Calculated properties

TlPbSCl (space group P3m1) / r2SCAN+rVV10 / E_hull: 65 meV per atom / cohesive energy: 3.34 eV per atom / density ρ: 6.84 g/cm3 / formation enthalpy with spin-orbit coupling: -0.779 eV per atom
LaIn5 (space group Immm) / r²SCAN / bulk resistivity times mean free path along the axis where the product is largest: 15.1 ×10⁻¹⁶ Ω m²
trisodium borate (space group P21/c) / r²SCAN / elastic tensor component C44: 28.1 GPa / elastic tensor component C55: 30.3 GPa / elastic tensor component C66: 24.3 GPa / elastic tensor component C15: -4.5 GPa / elastic tensor component C25: 10.2 GPa / elastic tensor component C35: -5.3 GPa
C8H6O5Pb (space group P21/c) / r2SCAN+rVV10 / elastic tensor component C46: -3.6 GPa
Sr2Si3Al (space group P-6m2), in the unit cell of Sr2Ga3Al / r2SCAN-L (remark: doubtful) / density of states within about 0.2 eV of the Fermi energy: 0.467 states/eV per atom
Pt8Sn (space group I4/mmm) / r²SCAN / volume per atom: 16 Å³/atom
AgIn3 (space group P4/mmm) / r²SCAN / volume per atom: 23 Å³/atom
BaCu5Si2 (space group Immm) / r²SCAN / Cu–Si nearest-neighbor distance: 2.31 Å / Ba–Si nearest-neighbor distance: 3.39 Å
Al5As3Bi2 (space group R3m), in the unit cell of Al5As3Sb2 / PBEsol (remark: without LO-TO splitting) / highest phonon wavenumber at q = 0 (without LO–TO splitting): 365 1/cm
Fr2AuOH (space group P21/m) / r2SCAN+rVV10 / EFG Vzz (O): 14.0 ×10²¹ V/m² / ηQ(O): 0.03 / absolute value of the nuclear quadrupole coupling constant of oxygen: 8.64 MHz / frequency of the uppermost O NQR line: 2.59 MHz / EFG Vzz (H): 4.38 ×10²¹ V/m² / ηQ(H): 0.01
K2Mn2C12O12·2H2O (space group P21/c) / r2SCAN+rVV10 / net magnetic moment μ: 0.0 μB/atom
Ni8Si (space group I4/mmm) / r²SCAN / enthalpy of formation: -0.2 eV per atom
Cu2SiSeO6 (space group Immm) / r2SCAN+rVV10 / net magnetic moment μ: 0.0 μB/atom
BiAlTeO6 (space group P-31c) / r²SCAN / αe: 2.08 / conduction-band polaron binding energy: 123 meV / polaronic electron mass: 0.75 mₑ / Fröhlich coupling constant α for holes: 2.39 / binding energy E_pol of a hole polaron: 142 meV / hole-polaron mass m_pol: 1.1 mₑ
Li4TiO4 (space group Cmcm) / r²SCAN / cv at 298 K: 1.14 J/(g K)
LaAg3Zn (space group Cm) / PET-OMat-S (machine-learned potential) / bulk modulus: 64 GPa
copper arsenate (space group P-1), at T = 600 K / r²SCAN / median MFP of heat-carrying phonons: 12 nm / thermal-conductivity-weighted median phonon group velocity: 2.7 km s⁻¹ / median lifetime of heat-carrying phonons: 4.1 ps
marcasite-type ruthenium diarsenide (space group Pnnm) / r2SCAN-L / volume per atom: 17 Å³/atom; vs experiment: volume = 16.61 Å³/atom (diffraction)
CuTaS2 (space group P63mc) / r²SCAN / elastic tensor component C11: 215 GPa / elastic tensor component C12: 72.3 GPa / elastic tensor component C13: 94.8 GPa / elastic tensor component C33: 284 GPa / elastic tensor component C44: 57.2 GPa
Nb3Ru4In (space group R-3m) / HSE12s / calculated energy gap: 0.0 eV
Pd4Sb (space group C2/m) / r²SCAN / density ρ: 11.33 g/cm3 / cohesive energy: 4.12 eV per atom / DOS at EF: 0.389 per eV per atom
La2AgZn6 (space group Fm-3m) / r²SCAN / unscreened plasma energy of the conduction electrons: 3.46 eV / energy of the lowest plasmon mode: 11.99 eV / plasmonic quality factor −ε1/ε2 at 633 nm: 0.75 / opaque-surface solar absorptance α_sol: 34 % / fraction of daylight transmitted by a 10-nm-thick film: 28 % / average interband ε₂ between 800 and 2500 nm: 45
RhSbTe (space group Pca21) / r²SCAN / average Bader charge of Rh: -0.38 e / average Bader charge of Sb: 0.44 e / average Bader charge of Te: -0.07 e
Li2TaNbO6 (space group R3), electrons / PBEsol on HSE06 bands + SOC (remark: The mobility isn't shown to be converged with the carriers' mesh of wavevectors; The conductivity mass isn't shown to be converged with the carriers' mesh of wavevectors) / drift mobility along the a axis at 300 K: 5.6 cm2/V·s / c-axis drift mobility (300 K): 9.3 cm2/V·s
Ag3AsS4 (space group Pmn21), (100) surface, 7.7 Å film / HSE06 / E_surf: 0.2 J/m²
ZrTa2Ga2 (space group P4/mbm) / r²SCAN / unscreened plasma energy of the conduction electrons: 4.36 eV / smallest eigenvalue of the unscreened plasma frequency tensor: 3.39 eV / energy of the lowest plasmon mode: 18.94 eV / opaque-surface solar absorptance α_sol: 47 % / fraction of daylight transmitted by a 10-nm-thick film: 28 % / spectral width of the hyperbolic regime: 0.00 eV
C13H9N3O2 (space group P21) / HSE06 / calculated smallest direct band-gap energy Eg,dir: 2.79 eV / calculated energy gap including spin-orbit interaction: 2.74 eV
Y2Ir3Al(01-12) (space group R-3m), Y-terminated, with 2 Ir beneath and, on the other side, IrAl-terminated, with Y beneath / r²SCAN / mean surface energy γ: 1.79 J/m² / tensile surface stress averaged over both faces and all in-plane directions: 2.4 N/m
B5P3Sb2 (space group R3m) / r²SCAN / enthalpy of formation: 0.0 eV per atom
Sr4PtN (space group C2/c) / r²SCAN / bulk modulus: 34 GPa
GaAsS4 (space group I-4) / HSE06 / electron band mass: 0.92 mₑ
Y4Ni2InGe4 (space group C2/m) / r²SCAN / bulk modulus: 95 GPa